DFT results

r2SCAN+rVV10 predicts that C12H8Cl2N4Ni [Fdd2] has a calculated band gap of 2.2 eV. HSE06 predicts that SiSeH2 [Cm] has a calculated band gap of 2.5 eV. PBEsol predicts that Ag3NO3Se [R3c] (uniaxial strain ∥ [1-100]: +1%) has a calculated band gap of 0.6 eV. CAM-B3LYP predicts that Ho2CN2O2 [P-3m1] has a calculated band gap of 8.0 eV. As measured, Bi2Se2Te (alloy, R-3m) has a band gap of 0.25 eV (ARPES at 10-80 K). r2SCAN+rVV10 gives skippenite (Bi2Se2Te) [R-3m] a calculated band gap of 1.0 eV. HSE06+D3(BJ) gives ordered In0.25Ga0.75S [R3m] a calculated band gap of 2.2 eV. HSEsol gives ordered Mg0.2Hg0.4Zn0.4Se [I-4m2] a calculated band gap of 1.3 eV. HSE06 gives Cs2Sc2PaS6 [C2/m] a calculated band gap of 1.6 eV. HISS gives PtAg [Fddd] a calculated band gap of 0.0 eV. HISS gives ScZrIn [Cmcm] a calculated band gap of 0.0 eV. HSE06 gives ordered TlI0.25Br0.75 [Cmmm] a calculated band gap of 2.5 eV. HSE06 gives Ce6B2C3Br3 [P2/m] a calculated band gap of 0.0 eV.